Ti9C2O4 in P-3c1 by DFT-r2SCAN => g(EF) 0.45 per eV per atom
Mn2NiF6 in R3 by r2SCAN+U => calculated Eg^dir 4.00 eV
CaLa5Bi6 in C2/m by r2SCAN+rVV10 => modulus of rigidity 23.0 GPa, Young's modulus 59.8 GPa, lateral contraction ratio ν 0.30, theoretical density 7.63 g cm⁻³, bulk modulus (K) 49.4 GPa, universal elastic anisotropy index 2.5
cadmium pyrophosphate (Cd2P2O7) in C2/m by r2SCANh => V/N 12.4 Å^3/atom [expt.: Cd2P2O7 (P-1): volume 12.12 Å³/atom (292 K, diffraction)]
MoTaZrSi6 in P2 by DFT-PBEsol => minimum optical phonon frequency ω_min at the Γ point (imaginary modes negative) 126.9 cm-1, EPC constant λ 0.360, 300 K electron mean free path 8.279 nm
AlZnAgSe3 in Cm by MACE-MPA-0 (machine-learned potential) => minimum optical phonon frequency ω_min at the Γ point (imaginary modes negative) 38.62 cm-1
CaK2H3F in Immm by r2SCAN shifted to the HSE06 gap => n (E ∥ a, λ = 589 nm) 1.62, refractive index nb at 589 nm 1.59, refractive index along the c axis at 589 nm 1.60
VNICl3 in P-1, temperature: 300 K by r2SCAN+U+rVV10 => single-grain lattice thermal conductivity κl (a axis, 100 nm grain) 1.1 W/m-K, b-axis lattice thermal conductivity of a single 100 nm grain 1.4 W/m-K, grain-interior phonon thermal conductivity parallel to c at 100 nm grain size 0.69 W/m-K